Simulation summary

1. Sc2VTe4 in No. 8, absolute temperature 600 K: r²SCAN+rVV10 frequency below which phonons contribute 50% of κL 44 cm⁻¹, frequency below which phonons contribute 90% of κL 82 cm⁻¹
2. 6H-Ba4Ta2O9 in No. 176, at a pressure of 12 GPa: MACE-MPA-0+D3(BJ) (machine-learned potential) average volume per atom 16.0 Å3/atom; vs experimental value: Ba4Ta2O9 (P63/m) at ambient pressure: volume 17.83 Å³/atom (diffraction)
3. C20H22N4O6 in No. 2: r²SCAN+rVV10 single-crystal elastic constant C24 -2.5 GPa, single-crystal elastic constant C25 1.6 GPa, single-crystal elastic constant C26 -2.3 GPa, single-crystal elastic constant C34 -5.5 GPa, single-crystal elastic constant C35 -6.3 GPa, single-crystal elastic constant C36 1.1 GPa
4. Si (elemental silicon), substitutional Au atom complexed with an interstitial Fe atom: HSE (remark: at or just beyond a band edge in HSE06) (2+/1+) charge transition level above the VBM -0.08 eV, (2+/1+) charge transition level below the CBM 1.23 eV, (1-/2-) charge transition level above the VBM 1.18 eV, (1-/2-) charge transition level below the CBM -0.04 eV
5. Zn2TeCl2 in No. 12: r²SCAN+D3(BJ) calculated electronic band gap 0.00 eV
6. Tl2PbZrSe4 in No. 15: r²SCAN+rVV10 CBM effective mass 0.35 m_e
7. Ni3CrSe4 in No. 215: r²SCAN plasma energy 1.59 eV, rms band velocity at the Fermi level 1.62 ×10⁵ m/s, resistivity–mean free path product (ρλ) 34.7 ×10⁻¹⁶ Ω m²
8. Ba2Hg in No. 139: r²SCAN+rVV10 average volume per atom 44.2 Å3/atom; vs experimental value: volume 44.66 Å³/atom (diffraction)
9. Ca4Po3Te in No. 221, ε_biax = +3.6% in the (001) plane, all other strains zero: AK13 mean clamped-ion dielectric constant 5.810, n∞ (orientational average) 2.410
10. (H3O)HSO4 (hydronium hydrogen sulfate) in No. 19: HSE calculated electronic band gap 7.99 eV
11. Rh3Pb2S2 in R-3m: r²SCAN Bader volume averaged over Rh sites 16.6 Å³, Bader volume averaged over Pb sites 21.5 Å³, Bader volume averaged over S sites 20.2 Å³
12. Ta2W2Cu in No. 12: GGA-PBEsol (remark: without LO-TO splitting) maximum zone-center phonon frequency (no LO-TO splitting) 185 cm⁻¹
13. Ni0.083Mg0.917Ta2O6 in P42/mnm, random alloy: r²SCAN+U average volume per atom 11.4 Å3/atom
14. Ba2H2Br3Cl in Pm: GGA-PBEsol mean clamped-ion dielectric constant 3.426, n∞ (orientational average) 1.851
15. Ag(NH3)CN in No. 57: r²SCAN+rVV10 avg. Bader charge (Ag) 0.46 e, avg. Bader charge (C) 0.80 e, avg. Bader charge (N) -1.29 e, avg. Bader charge (H) 0.44 e
16. MoRhAl in No. 44, fixed MoRhCu cell: GGA-PBEsol average nearest-neighbour interatomic distance 2.604 Å, mean distance d_avg of the 12 nearest atoms from the Al site 2.663 Å